crystal & space group & case & measured & functional & remark & result \\
\hline
TaPt3 & P21/m & - & - & r2SCAN+rVV10 & - & electric field gradient Vzz at the Ta site 7.33 10²¹ V/m²; ηQ(Ta) 0.26; highest ¹⁸¹Ta NQR frequency 119.51 MHz; nuclear quadrupole coupling constant of tantalum-181 561.55 MHz \\
ZrCl & R-3m & - & - & r2SCAN+rVV10 & - & sliding energy barrier 1.05 meV Å⁻² \\
Ta2TiB6 & R-3m & - & - & PBEsol & - & cell volume per atom 8.8 A^3/atom \\
InGaN2 & I-42d & - & In0.5Ga0.5N (alloy, wurtzite, P63mc): band gap 1.75 eV (film, 295 K, optical absorption) & LDA & - & computed bandgap energy 0.57 eV \\
ordered Si0.5Ge0.25Sn0.25 & Pmm2 & under biaxial strain of +1.5% in the (001) plane & - & PBE0 & doubtful: the step to a band edge, which was taken from another method's bands, may not hold here & computed bandgap energy 1.27 eV \\
CaSn2Ge2 & P-3m1 & - & - & PBEsol & - & intrinsic resistivity at 300 K 32.9 uOhm cm \\
Pd2PtTl3 & Cmmm & - & - & r2SCAN, from the Fermi surface & - & mean plasma frequency 5.14 eV \\
UFeGa5 & P4/mmm & - & - & r²SCAN & - & ΔEf -0.31 eV/atom \\
MoP (molybdenum phosphide) & P-6m2 & +1.6% strain along [0001], no Poisson relaxation & - & AM05 & - & basal-plane resistivity scaling figure of merit (ρ0λ) 12.54 10⁻¹⁶ Ω m²; c-axis resistivity–mean free path product 8.939 10⁻¹⁶ Ω m²; energy difference ΔE with respect to the unstrained lattice 5.537 meV per atom; uniaxial stress (+ tensile, − compressive) 8.002 GPa \\
Ta2O5 (tantalum pentoxide) & Pmmn & (0 1 0) slab, slab thickness = 13.0 Å & Ta2O5 (phase not stated): surface electron affinity 3.3 eV & PBEsol & - & surface electron affinity χ 4.73 eV \\
Rb2Sn2Te3 & I2_13 & - & - & PBE & - & ΔEf -0.58 eV/atom \\
MgCu2-type CaAl2 & - & pH: 7 & - & a Pourbaix diagram (r2SCAN, with tabulated energies of ions and oxides) & - & aqueous decomposition free energy ΔG_pbx at 1.23 V and pH 7 7.71 eV/atom; dissolved plus gaseous atom fraction on an O- and H-free basis (pH = 7, E = 1.23 V) 33 % \\
ordered Ge0.5Sn0.5S0.5Se0.5 & R3m & - & - & PBEsol & - & G_VRH 30.37 GPa; Hill-averaged Young's modulus 75.55 GPa; elastic constant C11 104.4 GPa; elastic constant C12 25.79 GPa; elastic constant C13 34.13 GPa; elastic constant C33 58.31 GPa \\
ordered Hg0.5Zn0.5S0.5Te0.5 & Pmm2 & under biaxial strain of +1.6% in the (001) plane & - & r²SCAN & - & energy difference ΔE with respect to the unstrained lattice 2.190 meV per atom; half-trace of the in-plane stress tensor (compression negative) 0.893 GPa \\
LaNiN & P4_2/mmc & - & - & r2SCAN+rVV10 & - & ρ 7.20 g/cm³; formation energy with respect to competing phases 96 meV per atom; cohesive energy of the solid 5.63 eV/atom; total DOS at the Fermi energy 0.32 per eV per atom \\
LiHf2N3 & Immm & - & - & PBE & - & net magnetic moment μ 0.00 μ_B/atom \\
RbAuI2Br2 & P2_1/c & - & - & r2SCAN+rVV10 & - & net magnetic moment μ 0.00 μ_B/atom \\
K2MnSe2 & Ibam & - & - & r²SCAN & - & ρ 3.22 g/cm³; formation energy with respect to competing phases -39 meV per atom; cohesive energy of the solid 3.30 eV/atom \\
KB2PH8 & Imm2 & - & - & PBE & - & ρ 1.09 g/cm³; formation energy with respect to competing phases -4 meV per atom; cohesive energy of the solid 3.19 eV/atom \\
LiF (lithium fluoride) & - & - & band gap 13.6 eV (direct, at zone centre) & LDA & - & computed bandgap energy 9.64 eV \\
LiSc2Tc & Fm-3m & - & - & PBEsol with the coupling to phonons & - & Sommerfeld constant γ 7.05 mJ/(mol K²) \\
TlCd & P4/mmm & - & - & LDA & - & cell volume per atom 23.7 A^3/atom \\
Sr2Sc2B2O5(BO3)2 & P-1 & - & - & r²SCAN & - & ρ 3.65 g/cm³; formation energy with respect to competing phases 0 meV per atom; cohesive energy of the solid 6.73 eV/atom \\
K2Bi2MnTe5 & Cm & - & - & r²SCAN & - & ΔEf -0.68 eV/atom \\